Computed values

Within PBEsol, PtS [P42/mmc] (-1% biaxial strain in the (001) plane) is found to have a volume of 18 Å³ per atom. In experiments on unstrained PtS (P42/mmc), the volume is 18.36 Å³/atom (diffraction). Within r²SCAN, hexagonal ordered HfSe₀.₅S₀.₅ [P6̄m2] is found to have an energy of formation of -1.5 eV per atom. Within LAK, Sr3Ca3P4 [P3m1] is found to have a density of 2.82 g/cm³ and an energy above competing phases of 18 meV/atom. Within r2SCAN+D4, tetragonal Cl4 Mo1 O1 [I4] is found to have a depth of the polar well of 47.2 meV per atom and a barrier to reversing the polarisation of 47.2 meV per atom. CsUF7 [Pmmn] was studied in r²SCAN, where its density equals 4.55 g/cm³ and its cohesive energy equals 4.83 eV/atom. 6H-perovskite NaBa₃Ru₂O₉ was studied in r²SCAN, where its density equals 6.00 g/cm³, its energy above competing phases equals -11 meV/atom, its cohesive energy equals 5.14 eV/atom and its states at Fermi level equals 0.31 per eV per atom. trigonal Ba1 F6 Li1 Lu1 [P312] was studied in r2SCAN, of the electrons alone, at long wavelengths, where its refractive index equals 1.451 and its birefringence equals 0.005. Within MACE-MPA-0 (machine-learned potential), CsCl-type ZrOs (remark: without LO-TO splitting) is found to have a top optical phonon of 165 cm⁻¹. rhombohedral As4 Rb3 Sb3 [R3] was studied in r²SCAN, where its net moment equals 0.0 μB per atom. Within r²SCAN, trigonal Fe6 Mn2 Sc1 Ti3 [P3m1] is found to have a density of 6.34 g/cm³, an energy above competing phases of 38 meV/atom, a cohesive energy of 4.54 eV/atom and a states at Fermi level of 0.36 per eV per atom. Within r²SCAN, tetragonal Bi4 Hf3 Pd4 [I4̄2m] is found to have a volume of 24 Å³ per atom. Within DD-r2SCANH with spin-orbit coupling, tetragonal H6 Mn1 Na1 Zr1 [P4/nmm] is found to have a computed band gap of 3.1 eV. Within r²SCAN, D019 MoRh₃ [P6₃/mmc] is found to have a density of 12.00 g/cm³, a cohesive energy of 5.75 eV/atom and a states at Fermi level of 0.84 per eV per atom. LiSr2AlSi2 [Ibam] was studied in r²SCAN, where its volume equals 24 Å³ per atom. hafnon (HfSiO₄) was studied in r2SCAN, of the electrons alone, at long wavelengths, where its refractive index equals 1.925 and its birefringence equals 0.053. Cs2ScInI6 [P-3m1] was studied in HSE06, where its computed least direct gap equals 2.54 eV. SrHfP2 [R-3m] was studied in SevenNet-l3i5 (machine-learned potential), where its lowest optical phonon at the zone centre (negative if imaginary) equals 79.14 cm⁻¹. Within r²SCAN, tetragonal Ag1 Cs2 F6 Mg1 [P4/mmm] is found to have a net moment of 0.0 μB per atom. orthorhombic Cd1 Ge1 Li2 Se4 [Pmn2₁] was studied in HSEsol, where its energy of formation equals -0.9 eV per atom. hexagonal Ag2 In1 Mg3 Sm3 [P6̄2m] was studied in PBE, where its volume equals 25 Å³ per atom. cubic Ba2 Cd1 Te1 [Fm3̄m] was studied in r2SCAN+rVV10, where its volume equals 36 Å³ per atom. Cd2SSe [P-4m2] (+1% uniaxial strain along [001]) was studied in AM05, where its volume equals 27 Å³ per atom. rhombohedral Br6 Fe4 O3 [R3m] was studied in PBE, where its computed least direct gap equals 0.76 eV. Within HSE06, monoclinic B1 Li1 O4 Zn2 [Pc] is found to have a computed least direct gap of 4.77 eV. Within r²SCAN, hexagonal Ca2 Ge3 Pt1 [P6/mmm] is found to have a width of the clear window above the lowest plasmon of 0.31 eV, a width of the hyperbolic range of photon energy of 0.00 eV, a chroma C* of 6, a lightness L* of 73, a redness a* of -6 and a yellowness b* of 0.00. SrPbTi2O6 [Imm2] (on the lattice of BaSrTi2O6) was studied in PBEsol (remark: doubtful), where its hole mass (harmonic mean over directions) equals 1.058 m_e. Within MACE-MPA-0 (machine-learned potential), tetragonal Hf1 S4 Si1 [I4₁/amd] is found to have an energy of formation of -1.0 eV per atom. Within r²SCAN, orthorhombic Al2 Mg1 Pt1 [Cmcm] is found to have a net moment of 0.0 μB per atom. KLi6TaO6 [R-3m] was studied in r²SCAN, where its density equals 4.27 g/cm³, its energy above competing phases equals -41 meV/atom and its cohesive energy equals 4.91 eV/atom. tetragonal ZrOS was studied in HSE06, where its computed least direct gap equals 1.63 eV. rhombohedral Ag1 C1 N1 O1 [R3m] (same cell size and shape as NaNCO) was studied in r²SCAN, where its mean electron mass equals 0.63 electron masses. orthorhombic Cr2 S3 [Pnma] was studied in r²SCAN, where its density equals 3.67 g/cm³, its energy above competing phases equals 47 meV/atom and its cohesive energy equals 4.16 eV/atom. In experiments on Cr2 S3 (phase not stated), the cohesive energy is 4.05 eV per atom (heats of formation). In experiments on Cr2 S3 (rhombohedral, R-3), the density is 3.77 g/cm³.